r2SCAN+rVV10 run on GaGeBr [Cmcm] finished: CBM effective mass = 0.12 m_0
r2SCAN+rVV10 run on Br6KMgTm [P-31c] finished: effective mass of holes in the a–b plane = 6.8 m_0, mh* along c = 2.5 m_0
r2SCAN0 run on ferroelectric LiO3Ta [R3c], +2% strain applied along the [1-100] axis finished: theoretical minimum direct band gap = 6.346 eV [lab value: unstrained LiO3Ta (R3c): smallest direct gap 4.9 eV (298 K)]
r2SCAN+rVV10 run on AgBaSSe2Y [Cmcm], 600 K finished: wavenumber below which vibrational modes carry 50% of the heat current = 40 1/cm, wavenumber below which vibrational modes carry 90% of the heat current = 112 1/cm
DFT-r2SCAN run on Al4P3ScSe3 [Pmm2] finished: lowest ω_opt(Γ) (< 0 if imaginary) = 45.83 1/cm
DFT-r2SCAN run on MgRh4Zn2Zr [P4/mmm] finished: free-carrier plasma frequency = 4.8 eV, rms Fermi velocity = 0.61 ×10⁶ m/s, sum of the spin-up and spin-down DOS at the Fermi energy = 0.35 per eV per atom, Eliashberg coupling constant λ = 0.18, λtr = 0.19, median phonon energy weighted by α_tr²F(ω)/ω = 16 meV
r2SCAN+U+rVV10 run on Cs2KCu2Br6 [C2/m] finished: theoretical E_gap = 0.0 eV
r2SCAN+rVV10 run on RuTe2Y6 [P-62m] finished: imaginary part of the interband dielectric function at 0.5 eV = 74, imaginary part of the interband dielectric function at 0.75 eV = 46, imaginary part of the interband dielectric function at 1 eV = 31, imaginary part of the interband dielectric function at 1.25 eV = 23, imaginary part of the interband dielectric function at 1.5 eV = 19, imaginary part of the interband dielectric function at 2 eV = 13
r2SCAN+rVV10 run on Ca5Te4S [Immm] finished: occupation n_5s per Te atom = 1.8, normalized first moment of the occupied Te 5s projected density of states about the VBM = -10.21 eV, occupation n_5p per Te atom = 5.4, normalized first moment of the occupied Te 5p projected density of states about the VBM = -1.75 eV, occupation n_3p per S atom = 5.4, normalized first moment of the occupied S 3p projected density of states about the VBM = -2.27 eV
PBE0 run on C-type O3Sc2, vacancy–Mg complex (V_O–Mg_Sc) finished: complex binding energy ((Mg_Sc–V_O)^+1 formed from Mg_Sc^-1 + V_O^+2, isolated defects minus complex) = 0.98 eV, complex binding energy ((Mg_Sc–V_O)^0 formed from Mg_Sc^-1 + V_O^+1, isolated defects minus complex) = 0.50 eV, complex binding energy ((Mg_Sc–V_O)^-1 formed from Mg_Sc^-1 + V_O^0, isolated defects minus complex) = 0.06 eV
r2SCAN+rVV10 run on Bi2Te2Se [P21/m] finished: average Bi Bader charge = 0.89 e, average Te Bader charge = -0.56 e, average Se Bader charge = -0.66 e
HSE06+D3(BJ) run on β-O5V2 [P2_1/m], -1.2% strain applied along the [100] axis (remark: without LO-TO splitting) finished: maximum zone-center phonon frequency (no LO-TO splitting) = 1162 1/cm [lab value: unstrained O5V2 (P21/m): highest zone-centre phonon 1017 cm⁻¹ (powder, Raman spectroscopy)]